First-principles data

Formula  Symmetry  System  Functional  Remark  Result
La₃Y₁₃O₂₄  C2  T/K = 600  r²SCAN  -  frequency ω at which the normalized cumulative κ_L of 100 nm grains reaches 50% 63 cm^-1; frequency ω at which the normalized cumulative κ_L of 100 nm grains reaches 90% 144 cm^-1
La₂WMoC₃  Cm  -  r²SCAN  -  shear modulus of elasticity 76.9 GPa; modulus of elasticity in tension 195 GPa; Poisson's ratio 0.26; density ρ 8.52 g cm⁻³; bulk modulus −V(∂P/∂V) 134 GPa; universal elastic anisotropy (A_U) 0.38
MgBeSi₂P₄  I-4  C dopant on a P site  r2SCAN with HSE06 band edges  further charges may be stable  (-1/0) thermodynamic transition level above the valence band edge 0.26 eV; (-1/0) thermodynamic transition level below the conduction band edge 1.71 eV
Sc₃RuGa₂AlGe₂  Amm2  -  r²SCAN  -  calculated band gap E_g 0.00 eV
SrAg₂F₈  I-4  -  r²SCAN  -  elastic stiffness C11 51.5 GPa; elastic stiffness C12 33.6 GPa; elastic stiffness C13 23.2 GPa; elastic stiffness C33 42.0 GPa; elastic stiffness C44 7.7 GPa; elastic stiffness C66 15.0 GPa
Sr₃N₂ (332) surface  Ia-3  -  r2SCAN+rVV10  may be polar  γ_surf 0.78 J/m2
Sr₃Hf₂ZrAs₆  C2/m  -  r²SCAN  -  distance between the nearest hafnium and arsenic atoms 2.75 Å; distance between the nearest zirconium and arsenic atoms 2.77 Å; distance between the nearest strontium and arsenic atoms 3.08 Å
tetragonal CuAlTe₂(110) grown on monoclinic As₂Te₃(201)  -  -  r2SCAN+rVV10  -  work of separation per unit area 0.266 J/m2; shortest interatomic distance across the interface 2.72 Å; interface dipole potential step ΔV 0.587 eV
ordered SiTe₀.₅Se₁.₅  Cm  -  r2SCAN+rVV10  -  elastic stiffness C11 19.7 GPa; elastic stiffness C12 2.7 GPa; elastic stiffness C13 4.3 GPa; elastic stiffness C22 90.1 GPa; elastic stiffness C23 2.7 GPa; elastic stiffness C33 18.7 GPa
Sr₃Zn₂In₂Ge₄  P-3m1  -  r²SCAN  -  average volume per atom 25.4 Å3/atom
Ca₂Al₂Te₅  P-3m1  (0001) biaxial strain, ε_∥ = +1.6%, ε_⊥ = 0  r2SCAN+D3(BJ)  -  strain energy per atom 4.078 meV/atom; average in-plane stress (tensile positive) 1.246 GPa
ordered Mg₀.₂₅Cd₀.₂₅Zn₀.₅O (110) surface  Pm  -  r²SCAN  -  γ_surf 1.05 J/m2
Ag6ClF7  R3  -  r²SCAN  -  number of electrons in occupied 4d states per Ag atom 9.7; DOS-weighted average of E − E_VBM over occupied Ag 4d states -1.82 eV; number of electrons in occupied 3p states per Cl atom 5.4; DOS-weighted average of E − E_VBM over occupied Cl 3p states -4.38 eV; number of electrons in occupied 2p states per F atom 5.7; DOS-weighted average of E − E_VBM over occupied F 2p states -3.60 eV
BaNiGe3  I4mm  -  r²SCAN  -  imaginary part of the dielectric constant due to interband transitions at 3 eV 17; imaginary part of the dielectric constant due to interband transitions at 5 eV 9.4
YNi₂Al  R-3m  -  r²SCAN  -  ΔE_f -0.54 eV atom⁻¹
Ca₂Pd₃ZnSi₄  P-4m2  -  r²SCAN  -  hyperbolic window width 0.00 eV; average interband contribution to Im(ε) in the 800–2500 nm range 32
Ba₂MgAl₂As₄  C2/m  -  r2SCAN+rVV10  -  ΔE_f -1.01 eV atom⁻¹
Li₂BeSnTe₄ (101) surface  I-4  -  r2SCAN+rVV10  may be polar  γ_surf 0.46 J/m2
RhSe₆Cl₃  R-3c  -  r2SCAN+rVV10  -  energy above the convex hull 0.0 meV/atom; cohesive energy per atom 3.00 eV atom⁻¹; density ρ 4.83 g cm⁻³
Ce₂UOs₃  R-3m  -  r²SCAN  -  Re(ε) at 633 nm 11; imaginary dielectric function ε_2(633 nm) 29
ordered Cd₀.₇₅Hg₀.₂₅Se  R3m  keeping the Cd₃HgS₄ lattice  r2SCAN+D4  -  calculated smallest direct gap 0.649 eV
La₆GeBi₂  Amm2  -  HSE06  -  DOS near E_F (about ±0.2 eV) 0.902 states/eV per atom
Y2GaSi2  C2/m  -  r²SCAN  -  reflectance at a wavelength of 450 nm 47 %; reflectance at a wavelength of 550 nm 49 %; reflectance at a wavelength of 633 nm 50 %; reflectance at a wavelength of 650 nm 51 %
BaP₂O₆ (010) surface  P2₁2₁2₁  outermost layer O, subsurface P and 2 O  r²SCAN  -  height of occupied surface states above the valence-band maximum (VBM) 0.93 eV; mean in-plane tensile surface stress 0.5 N/m
YZrRu₆B₄  Pmmm  -  r²SCAN  -  shear modulus of elasticity 112 GPa; modulus of elasticity in tension 292 GPa; Poisson's ratio 0.31; density ρ 8.95 g cm⁻³; bulk modulus −V(∂P/∂V) 251 GPa; universal elastic anisotropy (A_U) 0.15
HoNiSb  F-43m  T/K = 300  r²SCAN  -  wavenumber below which vibrational modes carry 50% of the heat current 71 cm^-1; wavenumber below which vibrational modes carry 90% of the heat current 145 cm^-1
BaCaZnGa₂GeO₈  Pc  -  a hybrid's calculation of manganese's light (HSE06 ΔSCF on r2SCAN+U's structure, scaled to measurement)  -  photon energy of Mn(II) emission 2.22 eV
Tl₂AsPF₈  C2  -  PBEsol  -  bulk elastic modulus 15 GPa
Ti₆Al₇  R-3m  -  r²SCAN  -  elastic stiffness C11 258 GPa; elastic stiffness C12 40.0 GPa; elastic stiffness C13 56.3 GPa; elastic stiffness C33 217 GPa; elastic stiffness C44 92.8 GPa; elastic stiffness C14 -5.0 GPa
La₆Au₂PN  P2₁/c  -  r2SCAN+rVV10  -  average Bader charge of La 1.30 e; average Bader charge of Au -2.08 e; average Bader charge of P -1.82 e; average Bader charge of N -1.84 e
SrCrCuAs2  I-4m2  -  r²SCAN  -  number of electrons in occupied 4p states per As atom 4.3; band center ε_4p − E_F of occupied As states -3.25 eV
CaIrPd  Imma  -  r²SCAN  -  shortest Ir–Ir distance 2.57 Å; distance between the nearest iridium and palladium atoms 2.71 Å; distance between the nearest calcium and palladium atoms 3.05 Å